Computed values

CrRhPt in No. 12 by r²SCAN → relative change in magnetic moment per unit volumetric strain, (dM/M)/(dV/V) 1.60, bulk modulus B 220 GPa
Co$_{5}$IrAl$_{6}$ in No. 65 by r²SCAN → relative change in magnetic moment per unit volumetric strain, (dM/M)/(dV/V) 4.99, bulk modulus B 181 GPa
YSc$_{5}$Ga$_{3}$ in No. 193 by r²SCAN → relative change in magnetic moment per unit volumetric strain, (dM/M)/(dV/V) 0.30, bulk modulus B 71.4 GPa
CaBi$_{2}$RuO$_{8}$ in No. 10 by r²SCAN → relative change in magnetic moment per unit volumetric strain, (dM/M)/(dV/V) 1.09, bulk modulus B 131 GPa
Ni(O$_{2}$)F in No. 20 by r²SCAN+U → relative change in magnetic moment per unit volumetric strain, (dM/M)/(dV/V) 0.72, bulk modulus B 90.7 GPa
Sc$_{5}$Sn$_{3}$Si in No. 193 by r²SCAN → relative change in magnetic moment per unit volumetric strain, (dM/M)/(dV/V) 2.42, bulk modulus B 76.2 GPa
Ni$_{9}$IrZn$_{2}$ in No. 123 by r²SCAN → relative change in magnetic moment per unit volumetric strain, (dM/M)/(dV/V) 1.88, bulk modulus B 204 GPa
TaFeCoPt in No. 47 by r²SCAN → relative change in magnetic moment per unit volumetric strain, (dM/M)/(dV/V) 1.45, bulk modulus B 239 GPa
Ni$_{3}$Cu in No. 187 by r²SCAN → relative change in magnetic moment per unit volumetric strain, (dM/M)/(dV/V) 1.16, bulk modulus B 193 GPa
Zr$_{5}$Fe$_{4}$Au in No. 123 by r²SCAN → relative change in magnetic moment per unit volumetric strain, (dM/M)/(dV/V) 3.00
Cr$_{2}$ZrS$_{4}$ in No. 12 by r²SCAN → relative change in magnetic moment per unit volumetric strain, (dM/M)/(dV/V) 0.94, bulk modulus B 76.7 GPa
Co$_{6}$AlSi in No. 123 by r²SCAN → relative change in magnetic moment per unit volumetric strain, (dM/M)/(dV/V) 0.73, bulk modulus B 205 GPa
Sr$_{4}$V$_{3}$O$_{10}$ in No. 71 by r²SCAN+U → relative change in magnetic moment per unit volumetric strain, (dM/M)/(dV/V) 0.74, bulk modulus B 156 GPa
CoCr$_{3}$(PO$_{4}$)$_{6}$ in No. 1 by r²SCAN+U → relative change in magnetic moment per unit volumetric strain, (dM/M)/(dV/V) 0.77, bulk modulus B 59.8 GPa
MnIr$_{2}$ in No. 8 by r²SCAN → relative change in magnetic moment per unit volumetric strain, (dM/M)/(dV/V) 0.91, bulk modulus B 251 GPa
TiCrNi$_{6}$ in No. 187 by r²SCAN → relative change in magnetic moment per unit volumetric strain, (dM/M)/(dV/V) 1.40, bulk modulus B 204 GPa
Y12Ru6Sn in Im-3 by r²SCAN → relative change in magnetic moment per unit volumetric strain, (dM/M)/(dV/V) 5.30, bulk modulus B 63.4 GPa
Ba$_{3}$Mg in No. 123 by r²SCAN → relative change in magnetic moment per unit volumetric strain, (dM/M)/(dV/V) 0.56, bulk modulus B 10.7 GPa
Y$_{5}$InSi$_{2}$ in No. 140 by r²SCAN → relative change in magnetic moment per unit volumetric strain, (dM/M)/(dV/V) 0.71, bulk modulus B 60.6 GPa
BaPd$_{2}$O$_{4}$ in No. 88 by r²SCAN → relative change in magnetic moment per unit volumetric strain, (dM/M)/(dV/V) 0.25, bulk modulus B 90.5 GPa
La$_{5}$Co$_{2}$Ge in No. 140 by r²SCAN → relative change in magnetic moment per unit volumetric strain, (dM/M)/(dV/V) 2.70, bulk modulus B 46.0 GPa
CaNiP2O7 in P21/c by r²SCAN+U → relative change in magnetic moment per unit volumetric strain, (dM/M)/(dV/V) -0.01, bulk modulus B 112 GPa
MgFeAl4 in Pmma by r²SCAN → relative change in magnetic moment per unit volumetric strain, (dM/M)/(dV/V) 2.11, bulk modulus B 73.4 GPa
ScFe$_{3}$Ge$_{2}$ in No. 194 by r²SCAN → relative change in magnetic moment per unit volumetric strain, (dM/M)/(dV/V) 0.95, bulk modulus B 105 GPa
V$_{2}$Pt$_{9}$Al in No. 123 by r²SCAN → relative change in magnetic moment per unit volumetric strain, (dM/M)/(dV/V) 1.48, bulk modulus B 252 GPa
V5Mo4Au in P4/mmm by r²SCAN → relative change in magnetic moment per unit volumetric strain, (dM/M)/(dV/V) 3.15, bulk modulus B 212 GPa
LaYNi$_{10}$ in No. 47 by r²SCAN → relative change in magnetic moment per unit volumetric strain, (dM/M)/(dV/V) 1.44, bulk modulus B 154 GPa
SrOsO3 in Pnma by r²SCAN → relative change in magnetic moment per unit volumetric strain, (dM/M)/(dV/V) 0.14, bulk modulus B 200 GPa
EuSe in Pm-3m by r²SCAN+rVV10 → relative change in magnetic moment per unit volumetric strain, (dM/M)/(dV/V) 0.00, bulk modulus B 53.4 GPa [measured: EuSe (Fm-3m): bulk modulus 52 GPa (high-pressure compression)]
Nb$_{2}$Co$_{3}$Ge in No. 194 by r²SCAN → relative change in magnetic moment per unit volumetric strain, (dM/M)/(dV/V) 0.71, bulk modulus B 197 GPa
YCo5P2 in Immm by r²SCAN → relative change in magnetic moment per unit volumetric strain, (dM/M)/(dV/V) 3.48, bulk modulus B 169 GPa
La3GaSi3 in Imm2 by r²SCAN → relative change in magnetic moment per unit volumetric strain, (dM/M)/(dV/V) -0.19, bulk modulus B 74.5 GPa